compound, source, direction of the moments
"HoNi2P2 (I4/mmm, of the Ho moments, by neutron diffraction, on a powder, for Ho)", measured, along c
"ErNi2P2 (I4/mmm, of the Er moments, perpendicular to the a axis that the order doubles, by neutron diffraction, on a powder, for Er)", measured, "in the basal plane, along a"
"CePd2Ge2 (I4/mmm, at 1.8 K)", measured, along [110]